Simulation summary

r²SCAN+rVV10 gives Rb2CdGaSb2 (space group Ibam) a calculated band gap with spin-orbit coupling of 0.00 eV.
r²SCAN predicts that the (112) red ZnP2 surface has a surface energy of 0.86 J/m2.
r²SCAN gives TmNi2Si2 (space group I4/mmm, tetragonal) an elastic constant (C11) of 254 GPa, an elastic constant (C12) of 78.9 GPa, an elastic constant (C13) of 114 GPa, an elastic constant (C33) of 250 GPa, an elastic constant (C44) of 89.9 GPa and an elastic constant (C66) of 59.3 GPa.
PBE+U predicts that MnSiO3 (space group P21/c) has a volume of 12.2 Å³/atom. In the lab, it shows a volume of 11.39 Å³/atom (diffraction).